First-principles data

formula; space group; case; functional; average volume per atom [Å³ per atom]; measured
orthorhombic LaPd4Zn; #65; -; DFT (r2SCAN); 18; -
Al5P2As3; I-4m2; at 3 GPa; r²SCAN+D4; 21; -
orthorhombic YCuP2; #42; -; DFT (r2SCAN); 17; YCuP2 (Cmme): volume = 17.13 Å³/atom (diffraction)
rhombohedral HInO2; #160; -; AM05; 11; HInO2 (Pmn21): volume = 9.80 Å³/atom (diffraction)
C40 niobium disilicide; #181; -; DFT (r2SCAN); 15; volume = 14.60 Å³/atom (diffraction)
tetragonal Pt2Cu5Ni; #139; -2% (100) biaxial strain; EAM (force field); 12; -
trigonal Ge3Ga3Sb3SeS2; #157; -1% strain applied along the [11-20] axis; HSE06+D3(BJ); 25; -
VRhGe; F-43m; -; DFT-PBEsol; 16; -
monoclinic Mg2Zn2Ga3; #12; -; DFT (r2SCAN); 18; -
BaAg4; I4/mmm; -; DFT (r2SCAN); 25; -
Ruddlesden-Popper Ba2ZrO4; #139; +3% strain applied along the [001] axis; hybrid DFT (HSE06); 17; unstrained Ba2ZrO4 (I4/mmm): volume = 17.16 Å³/atom (diffraction)
trigonal TiSiC2; #156; 12 GPa; DFT-PBEsol; 11; -
tetragonal V2Mn; #139; -1.5% (110) biaxial strain; PET-OMat-S (machine-learned potential); 12; -
orthorhombic Ba3PtSb2; #62; -; r²SCAN+rVV10; 35; -
trigonal potassium hexafluororhodate(IV); #164; -; DFT (r2SCAN); 14; -
HfZrPd2Cu2Al2; P-4m2; -; DFT (r2SCAN); 16; -
tetragonal MgLi2TiSe4; #82; -; DFT-PBEsol; 24; -
trigonal Cu3Fe3Sc5CrO15; #157; -; r²SCAN+U; 12; -
BiSb; R3m; -; DFT-PBEsol; 32; -
8H-silicon carbide; -; 5 GPa; PET-OMat-S (machine-learned potential); 10; SiC (8-layer polytype, P63mc) at ambient pressure: volume = 10.34 Å³/atom (diffraction)
NdAsSe; Imm2; -; r²SCAN+rVV10; 24; -
tetragonal Co3PtAl4; #123; -; DFT (r2SCAN); 12; -
orthorhombic ordered Mg1.5Zn0.5Ag; #65; -; DFT (r2SCAN); 18; -
rhombohedral In2Ga5Sb7; #160; -; HSEsol; 30; -